SOGGA predicts that AgCu3Al3 (R3m) has a density of states within about 0.2 eV of the Fermi level of 0.330 states/eV per atom. r2SCAN meta-GGA gives SbCoF6 (R-3) (remark: doubtful: the run may have ended in a false, metastable or unconverged electronic or spin state) a density of states within about 0.2 eV of the Fermi level of 0.583 states/eV per atom and a spin polarisation near the Fermi level of -61.98 %. OFR2 gives VNb3 (Fm-3m) a density of states within about 0.2 eV of the Fermi level of 1.554 states/eV per atom and a mean Fermi velocity of 4.442 10⁵ m/s. DFT (PBEsol) gives NiAs-type AlAs ([0001] axis strained uniaxially by +2%) a density of states within about 0.2 eV of the Fermi level of 0.238 states/eV per atom, a mean Fermi velocity of 6.093 10⁵ m/s and a uniaxial stress, positive in tension of 2.300 GPa. HSE06 hybrid DFT gives the (111) surface of IrRh3 (Pm-3m) (6.6 Å film) a density of states within about 0.2 eV of the Fermi level of 1.003 states/eV per atom. v2-sregTM gives ScPd2 (Fd-3m) a density of states within about 0.2 eV of the Fermi level of 0.717 states/eV per atom. r2SCAN meta-GGA predicts that TiIn (P21/m) has a density of states within about 0.2 eV of the Fermi level of 0.981 states/eV per atom, a Drude plasma energy (mean over directions) of 3.538 eV and a resistivity times mean free path, ρλ (mean over directions) of 13.13 10⁻¹⁶ Ω m². MS-B86bl gives Co5Al4 (I4/mmm) a density of states within about 0.2 eV of the Fermi level of 0.484 states/eV per atom, a spin polarisation near the Fermi level of -20.24 % and a largest spin moment on one atom of 1.423 μB. r2SCAN meta-GGA predicts that the (101) surface plane of Sc5RhAg4 (P4/mmm) (9.7 Å thin film) has a density of states within about 0.2 eV of the Fermi level of 0.838 states/eV per atom. As measured, CdSe (P63mc) at ambient pressure has a shear modulus of 15.3 GPa and a Young's modulus of 42.17 GPa (polycrystal, 295 K, from pulse-echo speeds of sound). DFT (PBEsol) gives CdSe (Fm-3m) (at 2 GPa) a density of states within about 0.2 eV of the Fermi level of 0.306 states/eV per atom, a mean Fermi velocity of 4.371 10⁵ m/s, a shear modulus (Hill average) of 32.37 GPa, a Young's modulus (Hill average) of 85.72 GPa, an elastic constant C11 of 142.9 GPa and an elastic constant C12 of 50.35 GPa. HSE06 hybrid DFT predicts that the (110) surface of CoGaGe (F-43m) (5.9 Å film) (remark: doubtful) has a density of states within about 0.2 eV of the Fermi level of 0.417 states/eV per atom. r2SCAN meta-GGA gives Ni3In4Sn (P4mm) (remark: doubtful) a density of states within about 0.2 eV of the Fermi level of 0.460 states/eV per atom. r2SCAN meta-GGA gives LuCoC2 (P4/nmm) a density of states within about 0.2 eV of the Fermi level of 0.171 states/eV per atom, a shear modulus (Hill average) of 114.4 GPa, a Young's modulus (Hill average) of 290.0 GPa, an elastic constant C11 of 344.4 GPa, an elastic constant C12 of 151.8 GPa and an elastic constant C13 of 118.8 GPa. HSE12s gives the (010) surface plane of Ta2Rh3 (Fdd2) (9.8 Å thin film) a density of states within about 0.2 eV of the Fermi level of 0.701 states/eV per atom. DFT-LDA predicts that the (100) surface plane of AuAsTe (C2/m) (5.9 Å thin film) (remark: doubtful) has a density of states within about 0.2 eV of the Fermi level of 0.420 states/eV per atom. HSE06 hybrid DFT predicts that the (10-10) surface plane of YCoGa (P-62m) (6.0 Å thin film) has a density of states within about 0.2 eV of the Fermi level of 0.333 states/eV per atom. DFT (PBEsol) predicts that the (110) surface plane of Ni3Cu7 (C2/m) (10.2 Å thin film) has a density of states within about 0.2 eV of the Fermi level of 0.766 states/eV per atom. DFT (PBEsol) gives MgLaAgSn2 (I-4m2) a density of states within about 0.2 eV of the Fermi level of 0.588 states/eV per atom. r2SCAN meta-GGA predicts that InTiAl2Sb4 (I-4) (remark: doubtful: the run may have ended in a false, metastable or unconverged electronic or spin state) has a density of states within about 0.2 eV of the Fermi level of 0.278 states/eV per atom, a spin polarisation near the Fermi level of 99.99 % and a largest spin moment on one atom of 0.955 μB. DFT-LDA predicts that NbRu8 (I4/mmm) has a density of states within about 0.2 eV of the Fermi level of 1.131 states/eV per atom. revTPSS gives Ni2CuIn (P4/mmm) (on the lattice of Pd2CuIn) a density of states within about 0.2 eV of the Fermi level of 0.454 states/eV per atom, a mean Fermi velocity of 3.683 10⁵ m/s and a largest spin moment on one atom of 0.000 μB. HSE06 hybrid DFT predicts that Y2Mn2Ga2B (C2/m) (-1% biaxial strain in the (100) plane) has a density of states within about 0.2 eV of the Fermi level of 0.343 states/eV per atom, an energy relative to the unstrained cell of 2.094 meV/atom and a mean in-plane stress, positive in tension of -2.098 GPa. r2SCAN meta-GGA gives a (110) film of TiRh8 (about 11 Å thick ({100} on the underlying cubic axes), with Ru for the outermost Rh) a density of states within about 0.2 eV of the Fermi level of 1.295 states/eV per atom. r2SCAN+SOC gives NbSnPtTe6 (R3) ((0001) in-plane biaxial strain of -2%) a density of states within about 0.2 eV of the Fermi level of 0.455 states/eV per atom.